Computed values

At the r2SCAN+rVV10 level, Sr$_3$La$_3$ScTe$_8$ (space group R$\bar{3}$m, no. 166) shows a maximum ρλ over the transport axes of 41.0 ×10⁻¹⁶ Ω m².
At the r2SCAN level, Sr2Ga3Si2 (space group C2/m) shows a R(450 nm) of 54 %, a R(550 nm) of 50 %, a R(633 nm) of 50 % and a R(650 nm) of 50 %.
According to r2SCAN, bct Sn (space group I4/mmm) has a cell volume per atom of 27.3 Å³/atom. In experiments on it, the volume is 29.51 Å³/atom (diffraction).
According to r2SCAN+rVV10, AgBrF3 (space group P1) has a net magnetization of 0.00 Bohr magnetons per atom.
At the HSE06 level, HgCu$_2$SbSe$_2$S$_2$ (space group Fmm2, no. 42) (1/1 superlattice) (remark: doubtful: it includes the strain energy of another functional's geometry) shows a ΔE$_f$ of -0.20 eV/atom.
At the r2SCAN level, Tl2ScF5 (space group C2/c) shows a theoretical band gap of 4.40 eV.
At the r2SCAN+rVV10 level, AgGaCl$_4$ (space group P$\bar{4}$2c, no. 112) shows a ΔE$_{hull}$ of 25 meV per atom, an E$_{coh}$ per atom of 3.06 eV/atom and a density of 3.21 g/cm^3.
At the HSE06 level, Sn(PF$_6$)F (space group P1, no. 1) shows a theoretical direct band gap of 6.28 eV, a theoretical E$_{gap}$ with SO coupling of 6.20 eV and a theoretical lowest direct bandgap including spin-orbit interaction of 6.23 eV.